{"compound": "Pt7InBi2P2", "space_group": "I4/mmm", "method": "DFT-r2SCAN", "remark": "metallic, and in good metals electrons carry most of the heat", "B/G ratio": 2.82, "longitudinal sound velocity [km/s]": 3.96, "S-wave velocity VS [km/s]": 1.94, "Debye-averaged speed of sound [km/s]": 2.18, "Debye characteristic temperature [K]": 242, "minimal lattice thermal conductivity (k_min) [W/m-K]": 0.61}
{"compound": "K11In(PO4)4", "space_group": "P1", "method": "r2SCAN+rVV10", "cell volume per atom [A^3/atom]": 16}
{"compound": "(11-20) KZrTe2 surface", "space_group": "No. 160", "system": "8.1 Å thick film", "method": "optB88-vdW", "DOS near EF (about ±0.2 eV) [states/eV per atom]": 0.645}
{"compound": "ZnInGaTe2S2", "space_group": "C2", "method": "r2SCAN+rVV10", "Ga 4s-band center vs. VBM (occupied states) [eV]": -7.52, "4p orbital population per Ga atom (occupied states)": 1.8, "5s orbital population per Te atom (occupied states)": 1.7, "Te 5s-band center vs. VBM (occupied states) [eV]": -10.76, "5p orbital population per Te atom (occupied states)": 4.4, "Te 5p-band center vs. VBM (occupied states) [eV]": -2.23}
{"compound": "Al4As3Sb", "space_group": "No. 160", "system": "+1% [0001] uniaxial strain", "method": "HSEsol", "computed smallest direct gap [eV]": 1.367, "direction-averaged hole mass mh (harmonic mean) [m_e]": 0.267}
{"compound": "(11-20) HgCdTe2 surface", "space_group": "No. 156", "system": "HgCdTe2 termination above HgCdTe2, from the bulk band edges", "method": "DFT-HSE06", "surface ionization potential (IP) [eV]": 5.4}
{"compound": "CsCl-type PdIn", "system": "As-for-In substitution (As(In)), site fraction 1/16", "method": "r2SCAN+SOC", "remark": "doubtful", "ΔE_sub [eV]": 1.0}
{"compound": "LiBa4CuO4(CO3)2", "space_group": "No. 121", "method": "DFT-r2SCAN", "formation enthalpy [eV atom⁻¹]": -2.3}
{"compound": "TbSbTe", "space_group": "No. 62", "method": "DFT-r2SCAN", "remark": "4f levels left out", "computed electronic band gap [eV]": 0.0}
{"compound": "LiUO2(AsO4)·4H2O", "space_group": "No. 85", "method": "r2SCAN and r2SCAN+rVV10", "total (electronic + ionic) dielectric constant": 6}
{"compound": "Ca3AuSn3Ge2", "space_group": "No. 189", "method": "DFT-r2SCAN", "Re εr at 633 nm wavelength": -2.8, "dielectric loss factor ε″ at 633 nm wavelength": 21}
{"compound": "CsHoCdTe3", "space_group": "No. 63", "system": "Ba-for-Cs substitution (Ba(Cs))", "method": "r2SCAN+rVV10 with HSE06 band edges", "remark": "4f levels left out", "ε(1-/1+) − Ev [eV]": 1.90, "Ec − ε(1-/1+) [eV]": 0.30}
{"compound": "PdRh3Co6", "space_group": "No. 38", "method": "PET-OMat-S (machine-learned potential)", "transverse wave speed cT in a polycrystalline solid [km/s]": 3.110, "elastic Debye temperature θD [K]": 445.1}
{"compound": "Cd2HfSnO6", "space_group": "R3", "system": "-1.5% biaxial strain in the (0001) plane", "method": "DFT-r2SCAN", "strain perpendicular to the (0001) plane [%]": 1.729}
{"compound": "La2FeGeO6", "space_group": "No. 2", "method": "r2SCAN+U", "per-axis rms displacement of La atoms from equilibrium at 0 K [Å]": 0.034, "per-axis rms displacement of Fe atoms from equilibrium at 0 K [Å]": 0.039, "per-axis rms displacement of Ge atoms from equilibrium at 0 K [Å]": 0.033, "per-axis rms displacement of O atoms from equilibrium at 0 K [Å]": 0.060}
{"compound": "VPt2S6", "space_group": "R-3", "system": "spins ferromagnetic", "method": "rVV10", "magnetization M [μB/atom]": 0.1}
{"compound": "Y10RuZn3", "space_group": "No. 194", "system": "Mössbauer signal from 99Ru nuclei", "method": "DFT-r2SCAN", "Ru isomer shift relative to Ru metal [mm/s]": 0.37, "quadrupolar coupling constant at the Ru nucleus [mm/s]": 0.77, "Vzz(Ru) [×10²¹ V/m²]": 9.92, "η of the EFG at Ru": 0.00}
{"compound": "Ni3Si", "space_group": "No. 194", "method": "DFT-r2SCAN", "Ni 3d partial density of states at the Fermi level per eV per Ni atom": 0.52, "Si 3p partial density of states at the Fermi level per eV per Si atom": 0.21}
{"compound": "MgGeP2O8", "space_group": "No. 12", "method": "DFT-r2SCAN", "remark": "doubtful", "direction-averaged hole mass mh (harmonic mean) [m_e]": 1.852}
{"compound": "YTiF6", "space_group": "Fm-3m", "method": "PBEsol+DMFT", "largest paramagnetic-state d-shell local moment at long times [μ_B]": 0.975, "maximum instantaneous local moment of a d shell [μ_B]": 1.207}
{"compound": "CuHgSeBr", "space_group": "No. 51", "system": "interstitial H atom (H(i))", "method": "r2SCAN, against HSE06's band edges", "donor energy level below the bottom of the conduction band [eV]": 1.01, "depth of the deepest CTL from the closest band edge [eV]": 0.73, "acceptor ionization energy ΔEA from the valence band edge [eV]": 1.21, "formation energy of interstitial H⁺ with the Fermi level at the valence band maximum [eV]": 0.70}
{"compound": "RuIrO4", "space_group": "No. 31", "system": "(001) in-plane biaxial strain of -1.2%", "method": "DFT-r2SCAN", "distance from oxygen to the furthest atom in its first coordination sphere [Å]": 1.992, "strain perpendicular to the (001) plane [%]": 1.765}
{"compound": "Zn3In2O6", "space_group": "No. 160", "system": "(0001) in-plane biaxial strain of -1.5%", "method": "DFT-r2SCAN", "cell volume per atom [A^3/atom]": 13}
{"compound": "ZrGeTe4", "space_group": "No. 36", "method": "optB86b-vdW", "lattice parameter along the a axis [Å]": 3.995, "cell length b [Å]": 16.048, "cell parameter along the c axis [Å]": 11.045, "expt.": "a = 3.979, b = 15.93, c = 10.996 Å (150 K, diffraction, on the paper's own axes)"}
{"compound": "BaTe", "space_group": "No. 194", "method": "DFT-HSE06", "computed electronic band gap [eV]": 2.5}
{"compound": "LaMg7Zn5", "space_group": "No. 44", "method": "DFT-r2SCAN", "electron-phonon resistivity at 300 K [μΩ·cm]": 14}
{"compound": "Rb2TbYO4", "space_group": "P-3m1", "system": "Mg on Y's site", "method": "r2SCAN with HSE06 band edges", "free-to-bound emission linewidth at 300 K (electron capture in charge state 0) [eV]": 0.65}
{"compound": "Mn3O(PO4)3", "space_group": "No. 11", "method": "r2SCAN+U", "electronic density of states at the Fermi level N(EF) [per eV per atom]": 0.097}
{"compound": "PbSn5Se6", "space_group": "C2/m", "system": "+2.4% shear strain between [001] and [010]", "method": "DFT-r2SCAN", "minimum optical phonon frequency ω_min at the Γ point (imaginary modes negative) [cm⁻¹]": -55.49}
{"compound": "(100) Zr8ON2 surface", "space_group": "No. 12", "system": "Zr termination above Zr3N", "method": "DFT-r2SCAN", "electron work function [eV]": 3.4}
{"compound": "CaAu2Ge2", "space_group": "No. 139", "method": "DFT-r2SCAN", "CIE L*": 73, "CIELAB a* (+ red, − green)": -1, "b*": -9, "chroma C*": 9}
{"compound": "Ti4RuCu", "space_group": "P4/mmm", "method": "DFT-HSE06", "minimum optical phonon frequency ω_min at the Γ point (imaginary modes negative) [cm⁻¹]": 106.6}